Simulation summary

Formula	Space group	measured	Theory	Result
BaAuSn<sub>2</sub>Ge	I4mm, #107	-	r²SCAN	energy above the convex hull 22 meV/atom; cohesive energy E<sub>c</sub> 3.69 eV per atom; N(E<sub>F</sub>) 0.20 per eV per atom; bare electronic specific heat coefficient γ 2.35 mJ/(mol K²); crystal density 8.09 g/cm3; formation energy per atom including spin-orbit coupling -0.530 eV per atom
Sc<sub>2</sub>TaCo<sub>3</sub>	Cmmm, #65	-	r²SCAN	energy above the convex hull 0.0 meV/atom; cohesive energy E<sub>c</sub> 5.33 eV per atom; N(E<sub>F</sub>) 0.33 per eV per atom; bare electronic specific heat coefficient γ 4.68 mJ/(mol K²); crystal density 8.18 g/cm3; formation energy per atom including spin-orbit coupling -0.303 eV per atom
MgHf<sub>2</sub>Co<sub>2</sub>Ir<sub>2</sub>Al	P-4m2, #115	-	r²SCAN	energy above the convex hull 15 meV/atom; cohesive energy E<sub>c</sub> 5.93 eV per atom; N(E<sub>F</sub>) 0.27 per eV per atom; bare electronic specific heat coefficient γ 5.04 mJ/(mol K²); crystal density 12.53 g/cm3; formation energy per atom including spin-orbit coupling -0.716 eV per atom
Co3Zn2	R-3m	-	r²SCAN	energy above the convex hull 86 meV/atom; cohesive energy E<sub>c</sub> 3.38 eV per atom; N(E<sub>F</sub>) 0.55 per eV per atom; bare electronic specific heat coefficient γ 6.55 mJ/(mol K²); crystal density 8.70 g/cm3
SrAl<sub>3</sub>Ge<sub>3</sub>	R-3, #148	-	r²SCAN	energy above the convex hull 81 meV/atom; cohesive energy E<sub>c</sub> 3.73 eV per atom; N(E<sub>F</sub>) 0.31 per eV per atom; bare electronic specific heat coefficient γ 5.18 mJ/(mol K²); crystal density 3.76 g/cm3
V<sub>4</sub>MoFe<sub>3</sub>	Pmmm, #47	-	r²SCAN	energy above the convex hull 53 meV/atom; cohesive energy E<sub>c</sub> 4.85 eV per atom; N(E<sub>F</sub>) 0.73 per eV per atom; bare electronic specific heat coefficient γ 13.68 mJ/(mol K²); crystal density 7.39 g/cm3
SrMgSn	P6<sub>3</sub>mc, #186	-	r²SCAN	energy above the convex hull 51 meV/atom; cohesive energy E<sub>c</sub> 2.87 eV per atom; N(E<sub>F</sub>) 0.05 per eV per atom; bare electronic specific heat coefficient γ 0.39 mJ/(mol K²); crystal density 4.28 g/cm3; formation energy per atom including spin-orbit coupling -0.617 eV per atom
Ca<sub>2</sub>PdGe<sub>3</sub>	P6/mmm, #191	-	r²SCAN	energy above the convex hull 0.0 meV/atom; cohesive energy E<sub>c</sub> 4.06 eV per atom; N(E<sub>F</sub>) 0.21 per eV per atom; bare electronic specific heat coefficient γ 3.00 mJ/(mol K²); crystal density 5.12 g/cm3
BaPtBi	P6<sub>3</sub>/mmc, #194	-	r2SCAN+rVV10	energy above the convex hull 22 meV/atom; cohesive energy E<sub>c</sub> 4.48 eV per atom; N(E<sub>F</sub>) 0.83 per eV per atom; bare electronic specific heat coefficient γ 5.88 mJ/(mol K²); crystal density 9.71 g/cm3; formation energy per atom including spin-orbit coupling -0.799 eV per atom
Cr<sub>2</sub>CoNi	Pmmm, #47	-	r²SCAN	energy above the convex hull 142 meV/atom; cohesive energy E<sub>c</sub> 3.96 eV per atom; N(E<sub>F</sub>) 1.00 per eV per atom; bare electronic specific heat coefficient γ 9.40 mJ/(mol K²); crystal density 8.04 g/cm3
ZrBe	Cmcm	-	r²SCAN	energy above the convex hull 64 meV/atom; cohesive energy E<sub>c</sub> 4.84 eV per atom; N(E<sub>F</sub>) 0.72 per eV per atom; bare electronic specific heat coefficient γ 3.40 mJ/(mol K²); crystal density 5.13 g/cm3
FeRhAu	Cmcm, #63	-	r²SCAN	energy above the convex hull 107 meV/atom; cohesive energy E<sub>c</sub> 4.56 eV per atom; N(E<sub>F</sub>) 0.46 per eV per atom; bare electronic specific heat coefficient γ 3.24 mJ/(mol K²); crystal density 13.34 g/cm3; formation energy per atom including spin-orbit coupling -0.064 eV per atom
Fe<sub>4</sub>ZnC	C2/c, #15	-	r²SCAN	energy above the convex hull 120 meV/atom; cohesive energy E<sub>c</sub> 4.51 eV per atom; N(E<sub>F</sub>) 0.59 per eV per atom; bare electronic specific heat coefficient γ 8.40 mJ/(mol K²); crystal density 7.58 g/cm3
Y2CuGa3	Fmmm	-	r²SCAN	energy above the convex hull 0.0 meV/atom; cohesive energy E<sub>c</sub> 4.12 eV per atom; N(E<sub>F</sub>) 0.47 per eV per atom; bare electronic specific heat coefficient γ 6.60 mJ/(mol K²); crystal density 6.29 g/cm3
Ag<sub>2</sub>CuSnS<sub>4</sub>	I-4, #82	-	r²SCAN	energy above the convex hull 18 meV/atom; cohesive energy E<sub>c</sub> 3.40 eV per atom; N(E<sub>F</sub>) 0.65 per eV per atom; bare electronic specific heat coefficient γ 12.32 mJ/(mol K²); crystal density 4.93 g/cm3; formation energy per atom including spin-orbit coupling -0.305 eV per atom
BaPt<sub>3</sub>AuGa	P-6m2, #187	-	r²SCAN	energy above the convex hull 26 meV/atom; cohesive energy E<sub>c</sub> 4.94 eV per atom; N(E<sub>F</sub>) 0.31 per eV per atom; bare electronic specific heat coefficient γ 4.44 mJ/(mol K²); crystal density 13.73 g/cm3; formation energy per atom including spin-orbit coupling -0.695 eV per atom
La<sub>6</sub>As<sub>3</sub>P<sub>2</sub>O	C2/m, #12	-	r2SCAN+rVV10	energy above the convex hull 84 meV/atom; cohesive energy E<sub>c</sub> 5.67 eV per atom; N(E<sub>F</sub>) 0.20 per eV per atom; bare electronic specific heat coefficient γ 5.8 mJ/(mol K²); crystal density 5.89 g/cm3
Y<sub>7</sub>Co<sub>6</sub>Al<sub>7</sub>	P4/mbm, #127	-	r²SCAN	energy above the convex hull 0.0 meV/atom; cohesive energy E<sub>c</sub> 4.52 eV per atom; N(E<sub>F</sub>) 0.48 per eV per atom; bare electronic specific heat coefficient γ 22.6 mJ/(mol K²); crystal density 5.18 g/cm3
La2Ni3RuSn4	P-4m2	-	r²SCAN	energy above the convex hull 36 meV/atom; cohesive energy E<sub>c</sub> 4.65 eV per atom; N(E<sub>F</sub>) 0.54 per eV per atom; bare electronic specific heat coefficient γ 12.8 mJ/(mol K²); crystal density 8.29 g/cm3; formation energy per atom including spin-orbit coupling -0.533 eV per atom
CoNi<sub>5</sub>Pt<sub>6</sub>	Immm, #71	-	r²SCAN	energy above the convex hull 0.0 meV/atom; cohesive energy E<sub>c</sub> 5.31 eV per atom; N(E<sub>F</sub>) 0.91 per eV per atom; bare electronic specific heat coefficient γ 25.8 mJ/(mol K²); crystal density 16 g/cm3; formation energy per atom including spin-orbit coupling -0.127 eV per atom
ZrIrGe	Pnma, #62	Sommerfeld coefficient 8.25 mJ/(mol K²) (from the heat capacity, on a polycrystal)	r²SCAN	energy above the convex hull 0.0 meV/atom; cohesive energy E<sub>c</sub> 6.53 eV per atom; N(E<sub>F</sub>) 0.58 per eV per atom; bare electronic specific heat coefficient γ 4.11 mJ/(mol K²); crystal density 11.75 g/cm3; formation energy per atom including spin-orbit coupling -0.962 eV per atom
YPtAs	P6<sub>3</sub>/mmc, #194	-	r²SCAN	energy above the convex hull 0.0 meV/atom; cohesive energy E<sub>c</sub> 5.60 eV per atom; N(E<sub>F</sub>) 0.23 per eV per atom; bare electronic specific heat coefficient γ 1.65 mJ/(mol K²); crystal density 9.84 g/cm3; formation energy per atom including spin-orbit coupling -1.361 eV per atom
MgHfB<sub>4</sub>	P6/mmm, #191	-	r²SCAN	energy above the convex hull 29 meV/atom; cohesive energy E<sub>c</sub> 6.07 eV per atom; N(E<sub>F</sub>) 0.11 per eV per atom; bare electronic specific heat coefficient γ 1.56 mJ/(mol K²); crystal density 6.93 g/cm3; formation energy per atom including spin-orbit coupling -0.597 eV per atom
Mg<sub>3</sub>Pd	Cmcm, #63	-	r²SCAN	energy above the convex hull 35 meV/atom; cohesive energy E<sub>c</sub> 2.69 eV per atom; N(E<sub>F</sub>) 0.35 per eV per atom; bare electronic specific heat coefficient γ 3.28 mJ/(mol K²); crystal density 3.78 g/cm3
Ca<sub>3</sub>In<sub>2</sub>Ga	P-3m1, #164	-	r²SCAN	energy above the convex hull 35 meV/atom; cohesive energy E<sub>c</sub> 2.85 eV per atom; N(E<sub>F</sub>) 0.42 per eV per atom; bare electronic specific heat coefficient γ 6.00 mJ/(mol K²); crystal density 4.31 g/cm3
Y4InSnC2	P-6m2	-	r²SCAN	energy above the convex hull 86 meV/atom; cohesive energy E<sub>c</sub> 5.27 eV per atom; N(E<sub>F</sub>) 0.30 per eV per atom; bare electronic specific heat coefficient γ 5.60 mJ/(mol K²); crystal density 5.59 g/cm3; formation energy per atom including spin-orbit coupling -0.604 eV per atom
Zn2Ga5Al4	P-1	-	r²SCAN	energy above the convex hull 95 meV/atom; cohesive energy E<sub>c</sub> 2.77 eV per atom; N(E<sub>F</sub>) 0.35 per eV per atom; bare electronic specific heat coefficient γ 9.1 mJ/(mol K²); crystal density 5.43 g/cm3
Sc<sub>3</sub>Ni<sub>2</sub>IrAl<sub>3</sub>	P-62m, #189	-	r²SCAN	energy above the convex hull 77 meV/atom; cohesive energy E<sub>c</sub> 5.09 eV per atom; N(E<sub>F</sub>) 0.77 per eV per atom; bare electronic specific heat coefficient γ 16.47 mJ/(mol K²); crystal density 5.90 g/cm3; formation energy per atom including spin-orbit coupling -0.721 eV per atom
Sr<sub>3</sub>Ag<sub>4</sub>Sn<sub>4</sub>	Immm, #71	-	r²SCAN	energy above the convex hull 30 meV/atom; cohesive energy E<sub>c</sub> 3.18 eV per atom; N(E<sub>F</sub>) 0.40 per eV per atom; bare electronic specific heat coefficient γ 10.4 mJ/(mol K²); crystal density 6.36 g/cm3; formation energy per atom including spin-orbit coupling -0.460 eV per atom
EuMn<sub>2</sub>O<sub>3</sub>	P-3m1, #164	-	r2SCAN+U	energy above the convex hull 100 meV/atom; N(E<sub>F</sub>) 0.22 per eV per atom; bare electronic specific heat coefficient γ 3.06 mJ/(mol K²); crystal density 6.86 g/cm3
La<sub>4</sub>CoZn<sub>3</sub>	P4/mmm, #123	-	r²SCAN	energy above the convex hull 34 meV/atom; cohesive energy E<sub>c</sub> 3.34 eV per atom; N(E<sub>F</sub>) 0.80 per eV per atom; bare electronic specific heat coefficient γ 15.04 mJ/(mol K²); crystal density 6.56 g/cm3
Ca<sub>3</sub>NiGa<sub>3</sub>Si<sub>2</sub>	P-62m, #189	-	r²SCAN	energy above the convex hull 138 meV/atom; cohesive energy E<sub>c</sub> 3.68 eV per atom; N(E<sub>F</sub>) 0.29 per eV per atom; bare electronic specific heat coefficient γ 6.03 mJ/(mol K²); crystal density 4.26 g/cm3